DFT results

Within HSE06, Bi2PdO4 [No. 130] is found to have a calculated band gap of 1.5 eV.
Within r2SCAN, amorphous In2O3-ZnO (molar ratio 40.8:59.2) (remark: a learned potential made the glass) is found to have a static dielectric constant of 14.841.
Within r²SCAN+rVV10, (H3O)ReO4 [No. 2] is found to have a m_e* (DOS) of 6.0 m_0, a N_C (300 K) of 3.7e+20 cm^-3, a ΔE to next CB of 0.04 eV, a hole effective mass of 6.4 m_0, a hole density-of-states effective mass of 9.0 m_0 and a valence band effective density of states N_v at 300 K of 6.7e+20 cm^-3.
Li2B2Se5 [No. 15] was studied in r2SCAN, where its m_e* (15° from c*) equals 0.51 m_0, its b-axis electron effective mass equals 0.76 m_0 and its conduction-band effective mass at 15° from the a axis equals 2.6 m_0.
Ni7AlGe2 [No. 139] was studied in r2SCAN, where its volume per atom equals 12 A^3/atom.
Within r²SCAN+U, manganese sulfate [No. 31] (300 K) is found to have a third-order force as a percentage of the second-order force for classical thermal displacements of 13, a percentage share of four-phonon interactions in the scattering of heat-conducting phonons of 14 and a percentage of lattice thermal conductivity from wave-like tunnelling of 10.
indium phosphite [No. 176] (300 K) was studied in r2SCAN, where its third-order force as a percentage of the second-order force for classical thermal displacements equals 15.
MnGeON [P4/nmm] was studied in r²SCAN+rVV10, where its optical dielectric constant (real part, 633 nm) equals 9.8 and its Im(ε) at 633 nm equals 3.2.
Within r²SCAN+rVV10, the MoSe2/MoSi2N4 vdW heterojunction is found to have an interlayer adhesion energy of 18.9 meV/Å^2, a vertical distance between the layers of 3.39 Å and an interlayer dipole step of 0.146 eV.
As2OS2 [No. 129] was studied in HSE06+D3, where its volume per atom equals 16 A^3/atom.
CdHg3Zn4Te8 [No. 156] was studied in SOGGA, where its ΔH_f equals -0.2 eV/atom.
Within r2SCAN, Sr2YBiO6 [No. 12] is found to have a lowest optical-branch frequency at the BZ center (negative for an imaginary mode) of 71.60 cm-1, an average high-frequency dielectric constant of 4.134 and a directionally averaged long-wavelength refractive index of 2.033.
As measured, OsB2 (Pmmn) has a Young's modulus of 410 GPa (polycrystal, nanoindentation). orthorhombic osmium diboride [No. 59] was studied in BLYP, where its shear modulus of a randomly oriented polycrystal equals 154 GPa, its Young's modulus of a randomly oriented polycrystal equals 389 GPa, its isotropic Poisson's ratio equals 0.266, its second-order elastic constant C11 equals 485 GPa, its second-order elastic constant C12 equals 149 GPa and its second-order elastic constant C13 equals 112 GPa.
Within r2SCAN, Nb4Cr2Al3C3 [No. 15] is found to have a total magnetic moment per atom of 0.0 Bohr magnetons per atom.
Within PET-OMat-S (machine-learned potential), La2ZnO2 [I4/mmm] is found to have a volume per atom of 22 A^3/atom.
orthorhombic GdAlO3 (110)/rhombohedral Al2O3 (01-12) was studied in r²SCAN+rVV10, where its work of separation W_sep equals 2.37 J/m^2, its shortest interatomic distance across the interface equals 1.78 Å and its dipole potential step across the interface equals -0.941 eV.
Bi2AuO5 [P4/ncc] was studied in r2SCAN, where its Fermi-level DOS including spin-orbit effects equals 0.44 per eV per atom.
Within r2SCAN, Pd2Au6Bi [No. 12] is found to have a Fermi-level DOS including spin-orbit effects of 0.35 per eV per atom.
Within r²SCAN+rVV10, Ba2SiS4 [Ama2] is found to have a calculated band gap of 3.4 eV.
Within r²SCAN+DMFT at 600 K with a fixed double counting, paramagnetic, with an assumed rate for phonons, Fe2CuGe2 [No. 51] (remark: with mostly assumed scattering) is found to have a ρ(T = 600 K) calculated within DMFT of 78 μΩ-cm.
Sr2GaUO6 [No. 14] was studied in r²SCAN+U, where its NN Ga–O separation equals 2.00 Å, its NN U–O separation equals 2.14 Å and its NN Sr–O separation equals 2.55 Å.
a Li4Fe3GaO8(0001) slab [No. 166] was studied in r2SCAN, where its surface energy σ equals 1.1 J/m^2.
Within r2SCAN, Y2RhIrSi4 [No. 38] is found to have a mean Bader charge on yttrium atoms of 1.75 e, a mean Bader charge on rhodium atoms of -1.73 e, a mean Bader charge on iridium atoms of -2.59 e and a mean Bader charge on silicon atoms of 0.20 e.
Na2PbHgBr6 [No. 146] was studied in HSE06, where its calculated band gap equals 2.7 eV.
P-type carriers in cristobalite-type boron phosphate [No. 82] was studied in r²SCAN + SOC, where its (PF/τ)_max (300 K) equals 37 ×10¹⁰ W/(m K² s), its (PF/τ)_max (600 K) equals 36 ×10¹⁰ W/(m K² s) and its (PF/τ)_max (900 K) equals 31 ×10¹⁰ W/(m K² s).
tetragonal ZnGeAs2 (110) covered by tetragonal CdSnP2 (110) was studied in r²SCAN+rVV10 (remark: not checked against measurements), where its VBM of CdSnP2 relative to ZnGeAs2 equals -0.38 eV and its CBM of CdSnP2 relative to ZnGeAs2 equals -0.14 eV.
MoSeS on MoTeSe was studied in r²SCAN+rVV10 with HSE06 band edges (remark: this method failed a lab check: barrier for holes), where its VBM of MoTeSe relative to MoSeS equals 0.496 eV.
hexagonal tungsten carbide [No. 187] was studied in r2SCAN (remark: without LO-TO splitting), where its maximum zone-center phonon frequency (no LO-TO splitting) equals 620 cm-1.
Within r2SCAN, LaY5In3 [No. 193] is found to have an electronic density of states at the Fermi level N(E_F) of 0.77 per eV per atom.
Within r²SCAN+U, Tl3Zn2CrF9 [No. 12] is found to have a magnitude of the Cr spin magnetic moment with spin-orbit coupling of 3.14 Bohr magnetons and a total spin moment (SOC included) of 4.00 μB per formula unit.
Cs3PaTe8 [No. 121] was studied in r²SCAN+rVV10 shifted to the HSE06 gap, where its refractive index n (λ → ∞) equals 2.58, its ε_∞ equals 6.68, its real part of the complex refractive index at 589 nm equals 2.91, its long-wavelength birefringence equals 0.459, its refractive-index anisotropy at 589 nm equals 0.480 and its E_onset (direct absorption, α = 1/μm) equals 1.71 eV.
monolayer PtSe2 on Pb(111) was studied in r²SCAN+rVV10, where its unrelaxed work of separation W_sep equals 0.507 J/m^2, its vertical distance between the monolayer and the surface equals 3.06 Å and its contact work function equals 3.91 eV.